r²SCAN+U predicts that ε-iron(III) oxyhydroxide has an energy above the hull (EAH) of 6 meV atom⁻¹ and a density ρ of 4.43 g/cm3. In the lab, FeO(OH) (goethite, Pnma) shows a density of 4.3 g/cm³ (specific gravity).

r²SCAN gives Ba2MgCd3Ge4 (space group C222) a bulk modulus B of 51 GPa.

HSE06 predicts that C5H6N2NiO6 (space group P-1) has a calculated lowest direct bandgap of 4.60 eV.

r²SCAN predicts that CsAgTc2O8 (space group C2/m, #12) has an energy above the hull (EAH) of 23 meV atom⁻¹, a cohesive energy per atom of 4.75 eV atom⁻¹ and a density ρ of 4.41 g/cm3.

the Boltzmann equation for a metal (on r²SCAN's electron-phonon coupling, with PBEsol's spin-orbit correction) predicts that Ta2WRe (space group Cmmm, #65) (spin-orbit: if heavy) has a phonon-limited electrical resistivity at 300 K (r2SCAN, including any spin-orbit correction) of 7.08 μΩ cm, a smallest principal value of the phonon-limited resistivity tensor at 300 K of 6.72 μΩ cm, a ratio of the largest to the smallest principal resistivity of 1.12, an electronic mean free path ℓ at T = 300 K from r²SCAN, with any spin–orbit coupling correction included of 18.9 nm, a r2SCAN Drude scattering time τ of electrons at 300 K, including any SOC correction of 20.1 fs and an electrical resistivity of a square nanowire 8 nm wide at 300 K (r2SCAN, with any SOC correction) of 18.2 μΩ cm.

HSE06 gives the nitrogen–fluorine complex (N_{O}–F_{O}) in baddeleyite-type hafnium(IV) oxide (remark: F_O–N_O(+6) may not be converged) a (5+/6+) CTL above the VBM of 0.33 eV and a (5+/6+) CTL below the CBM of 5.36 eV.

r²SCAN+rVV10 gives Cs2NbCl2F4 (space group C2/m, #12) an n-type DOS effective mass of 8.0 m_0, an effective density of states in the conduction band at 300 K of 5.6e+20 per cm³, a splitting between the lowest CB and the next like-spin CB of 0.50 eV, a separation between E_c↑ and E_c↓ of 0.41 eV, a hole eff. mass of 24 m_0 and a valence-band density-of-states effective mass of 11 m_0.

r²SCAN+rVV10 with HSE06 band edges predicts that a P63/mmc BaAgP(10-10)/Pnma SrCaSi(101) stack has a band offset VBM(BaAgP) − VBM(SrCaSi) of 0.220 eV and a band offset CBM(BaAgP) − CBM(SrCaSi) of 0.114 eV.

HSE06 predicts that MgTaAu2 (space group I4/mmm, #139) has a calculated band gap of 0.00 eV.

LDA gives C38H40Cl6N6O2S2 (space group P-1) (at 0.5 GPa) (remark: doubtful: the cell isn't fully relaxed) a V/N of 9.5 Å^3/atom. As measured, C38H40Cl6N6O2S2 (P-1) at ambient pressure has a volume of 11.05 Å³/atom (173 K, diffraction).

r²SCAN gives Sc2TiInC (space group P4/mmm, #123) a shortest Ti–C distance of 2.14 Å, a shortest Sc–C distance of 2.26 Å and a shortest Sc–In distance of 3.11 Å.

r²SCAN+D3(BJ) predicts that C2HCl5 (space group Pnma, #62) has an electron effective mass m* of 1.80 m_0.

r²SCAN+U gives Cu2NiSiO6 (space group R3, #146) an enthalpy of formation of -1.36 eV atom⁻¹.

r²SCAN+rVV10 gives In7SnBi5 (space group Cm) a minimum In–In interatomic distance of 2.91 Å, a shortest In–Sn distance of 3.05 Å, a shortest Sn–Bi distance of 3.06 Å and a shortest In–Bi distance of 3.08 Å.

HSE06 gives C3H3AgN2 (space group Pbca, #61) a calculated band gap of 3.84 eV.

HSE06 predicts that calcite-type InBO3 (space group R-3c) has a calculated lowest direct bandgap of 5.28 eV and a calculated E_gap with SO coupling of 4.79 eV. In the lab, it shows a band gap of 5.3 eV (calcite type, powder).